DFT results

HSE06+BSE run on orthorhombic BF4Na, under 3 GPa pressure finished: binding energy of the lowest direct exciton = 2.244 eV, energy of the lowest bright exciton = 8.991 eV, refractive index at 589 nm with excitons = 1.374; vs experiment: BF4Na (orthorhombic, Cmcm) at ambient pressure: refractive index 1.3068 (at 589 nm, greatest principal value)
HSE06+BSE run on yttrium scandium oxide Y3ScO6 [R-3, #148] finished: binding energy of the lowest direct exciton = 0.868 eV, energy of the lowest bright exciton = 5.388 eV, refractive index at 589 nm with excitons = 2.011
HSE06+BSE run on hexagonal La2O3 [P-3m1], +4.5% shear strain between [1-100] and [0001] (remark: doubtful) finished: binding energy of the lowest direct exciton = 0.481 eV, refractive index at 589 nm with excitons = 2.205; vs experiment: unstrained La2O3 (P-3m1): refractive index 1.89 (at 2000 nm)
G0W0+BSE run on dehydroxylated pyrophyllite (Al2O11Si4), biaxially strained by +2.25% in the (001) plane finished: binding energy of the lowest direct exciton = 1.119 eV, energy of the lowest bright exciton = 5.955 eV, refractive index at 589 nm with excitons = 1.581
HSE06+BSE run on ordered Ba0.5Sr0.5F2 [P4/mmm, #123], superlattice period 1 + 1 finished: binding energy of the lowest direct exciton = 1.444 eV, energy of the lowest bright exciton = 7.296 eV, refractive index at 589 nm with excitons = 1.602
HSE06+BSE run on C2O4Pb [C2/c, #15] finished: binding energy of the lowest direct exciton = 1.784 eV
HSE06+BSE run on YAlF6 [Fm-3m] finished: binding energy of the lowest direct exciton = 2.309 eV, energy of the lowest bright exciton = 8.074 eV, refractive index at 589 nm with excitons = 1.451
HSE06+BSE run on BrCsF2 [R-3m, #166] finished: binding energy of the lowest direct exciton = 3.081 eV, energy of the lowest bright exciton = 3.585 eV
HSE06+BSE run on O7P4Se [P-1, #2] finished: binding energy of the lowest direct exciton = 1.159 eV, energy of the lowest bright exciton = 3.513 eV, refractive index at 589 nm with excitons = 2.010
HSE06+BSE run on Br2Cl4InTl [P1, #1] finished: binding energy of the lowest direct exciton = 1.177 eV, energy of the lowest bright exciton = 2.484 eV
G0W0+BSE run on zirconium molybdenum tungsten oxide ZrMoWO8 [Cm, #8] finished: binding energy of the lowest direct exciton = 0.849 eV, refractive index at 589 nm with excitons = 2.033
G0W0+BSE run on lithium tantalum oxide Li7TaO6 [R3, #146], biaxially strained by +1% in the (10-10) plane finished: binding energy of the lowest direct exciton = 1.910 eV, energy of the lowest bright exciton = 5.592 eV, refractive index at 589 nm with excitons = 1.876
HSE06+BSE run on α-TeO2 [P41212] finished: binding energy of the lowest direct exciton = 0.471 eV, reflectance at 589 nm = 18.59 %, refractive index at 589 nm = 2.516; vs experiment: refractive index 2.35
HSE06+BSE run on rutile-type H2Mg, under 1.5 GPa pressure finished: binding energy of the lowest direct exciton = 0.468 eV, energy of the lowest bright exciton = 5.501 eV, refractive index at 589 nm with excitons = 2.208; vs experiment: H2Mg (alpha, rutile type, P42/mnm) at ambient pressure: refractive index 1.96 (at 589.3 nm, along c, optical measurement)
HSE06+BSE run on lithium lead fluoride Li2PbF6 [P-31m, #162] finished: binding energy of the lowest direct exciton = 2.149 eV, energy of the lowest bright exciton = 3.468 eV, refractive index at 589 nm with excitons = 1.682
HSE06+BSE run on LuHBrI [P63mc] (remark: doubtful) finished: binding energy of the lowest direct exciton = 0.487 eV, refractive index at 589 nm with excitons = 2.400
HSE06+BSE run on calcium yttrium fluoride CaY2F8 [C2/m, #12] finished: binding energy of the lowest direct exciton = 2.001 eV, energy of the lowest bright exciton = 7.386 eV, refractive index at 589 nm with excitons = 1.546
HSE06+BSE run on indium vanadium oxide In3VO7 [R3m, #160], biaxially strained by +2% in the (0001) plane finished: binding energy of the lowest direct exciton = 1.371 eV, energy of the lowest bright exciton = 3.413 eV, refractive index at 589 nm with excitons = 2.044
HSE06+BSE run on ILaLi2O6 [R-3, #148], under 8 GPa pressure (remark: doubtful) finished: binding energy of the lowest direct exciton = 1.523 eV, refractive index at 589 nm with excitons = 1.965
HSE06+BSE run on ISeY [Pmmn, #59], biaxially strained by -2% in the (001) plane finished: binding energy of the lowest direct exciton = 0.418 eV, refractive index at 589 nm with excitons = 2.573
HSE06+BSE run on CH3Br [P21/c, #14] finished: binding energy of the lowest direct exciton = 2.044 eV, refractive index at 589 nm with excitons = 1.785
HSE06+BSE run on MoO3-II, biaxially strained by -1.5% in the (001) plane finished: binding energy of the lowest direct exciton = 0.791 eV, energy of the lowest bright exciton = 3.023 eV, onset of strong absorption (10 per μm) = 3.233 eV, reflectance at 589 nm = 18.64 %, refractive index at 589 nm = 2.519; vs experiment: unstrained MoO3 (Pnma): refractive index 2.3
HSE06+BSE run on Na2O4RbSb [I-42m, #121] finished: binding energy of the lowest direct exciton = 1.488 eV, energy of the lowest bright exciton = 3.578 eV, refractive index at 589 nm with excitons = 1.846
G0W0+BSE run on KLaTl2I6 [R3] (remark: doubtful) finished: binding energy of the lowest direct exciton = 0.926 eV, energy of the lowest bright exciton = 4.284 eV, refractive index at 589 nm with excitons = 2.033
HSE06+BSE run on α-BeI2 [Ibam, #72] finished: binding energy of the lowest direct exciton = 0.823 eV, refractive index at 589 nm with excitons = 2.173; vs experiment: refractive index 1.954 (orthorhombic, at 589 nm, middle principal value)
HSE06+BSE run on C2O6RbSc [R-3, #148] finished: binding energy of the lowest direct exciton = 1.706 eV, energy of the lowest bright exciton = 4.551 eV, refractive index at 589 nm with excitons = 1.754
G0W0+BSE run on magnesium oxide MgO2 [Pa-3, #205], biaxially strained by -1% in the (001) plane finished: binding energy of the lowest direct exciton = 3.352 eV, energy of the lowest bright exciton = 7.741 eV, refractive index at 589 nm with excitons = 1.637
HSE06+BSE run on NaMgAsO4 [I-4], at 20 GPa finished: binding energy of the lowest direct exciton = 1.197 eV, energy of the lowest bright exciton = 5.438 eV, refractive index at 589 nm with excitons = 1.686
HSE06+BSE run on C5H3I2N [Fmm2, #42], under 1 GPa pressure finished: binding energy of the lowest direct exciton = 1.129 eV, energy of the lowest bright exciton = 3.279 eV, refractive index at 589 nm with excitons = 2.198
HSE06+BSE run on Mg3ZnO4 [R-3m], +1.6% uniaxial strain along [1-100] finished: binding energy of the lowest direct exciton = 0.566 eV, refractive index at 589 nm with excitons = 1.905
HSE06+BSE run on scandium iron oxide ScFeO3 [P4mm, #99] finished: binding energy of the lowest direct exciton = 0.728 eV, energy of the lowest bright exciton = 3.361 eV, reflectance at 589 nm = 14.60 %, refractive index at 589 nm = 2.237
HSE06+BSE run on trirutile-type MgO6Ta2, -3% axial strain in the [110] direction finished: binding energy of the lowest direct exciton = 0.470 eV, refractive index at 589 nm with excitons = 2.323; vs experiment: unstrained MgO6Ta2 (P42/mnm): refractive index 2.07 (in the basal plane, direct focusing in a polarizing microscope)